Fm-3m Al(100) on Fm-3m MnSe(100) by r²SCAN+rVV10 with HSE06 band edges (remark: this method failed a lab check: a barrier's change between two metals on one substrate) → Schottky barrier to the conduction band 1.01 eV, Schottky barrier to the valence band 1.19 eV
Ca2CuAuAs2 (P-6m2, hexagonal) by r2SCAN → G 38.5 GPa, E 97.4 GPa, lateral contraction ratio ν 0.27, crystal density 6.39 g/cm³, incompressibility K 63.5 GPa, elastic anisotropy index Aᵁ 0.54
Ti6OS2 (C2/m) by r2SCAN → mean net atomic charge of Ti from Bader analysis 0.86 e, mean net atomic charge of O from Bader analysis -1.49 e, mean net atomic charge of S from Bader analysis -1.84 e
ZrTiAg, (100)-oriented film, approximately 9 Å thick, with Hg on the outermost Ag sites by PBEsol → spin polarization ratio near the Fermi energy 9.17 %
B1 rubidium fluoride by r²SCAN0 → ε_inf 1.97; vs measured: electronic permittivity 1.96
monolayer MoSi2N4/Bi(01-12) interface by r²SCAN+rVV10 → unrelaxed work of adhesion 0.294 J m-2, WF of the contact 4.182 eV, E_vac(with sheet) − E_vac(without sheet) -0.290 eV
Sr2IrRhIn4 (Amm2) by PBEsol → K0 62 GPa
Zr4WZn3 (P4/mmm, tetragonal) by r2SCAN → imaginary part of the interband dielectric function at 0.5 eV 51, imaginary part of the interband dielectric function at 0.75 eV 36, imaginary part of the interband dielectric function at 1 eV 32, imaginary part of the interband dielectric function at 1.25 eV 31, imaginary part of the interband dielectric function at 1.5 eV 20, imaginary part of the interband dielectric function at 2 eV 21